Calculations on Sn3SbTe2 (space group Immm) with r2SCAN+rVV10, from the Fermi surface yield a directionally averaged Drude plasma energy of 5.05 eV. Calculations on perovskite NiLiH3 with r2SCAN, from the Fermi surface yield a directionally averaged Drude plasma energy of 6.30 eV. Calculations on Ga5Ta10GeC2 (space group #38) with r2SCAN, from the Fermi surface yield a directionally averaged Drude plasma energy of 2.59 eV. With r2SCAN, from the Fermi surface, we obtain for Al3Pd2U (space group #191) a directionally averaged Drude plasma energy of 3.82 eV. Experiment gives it a plasma energy of 5.46 eV (Optical reflectivity). With r2SCAN+rVV10, from the Fermi surface, we obtain for ZrTa2S6 (space group C2/m) a directionally averaged Drude plasma energy of 3.66 eV. Calculations on Hf4NaS7 (space group #160) with r2SCAN+rVV10, from the Fermi surface yield a directionally averaged Drude plasma energy of 3.37 eV. With r2SCAN, from the Fermi surface, we obtain for Bi3TeO7 (space group #20) a directionally averaged Drude plasma energy of 1.39 eV.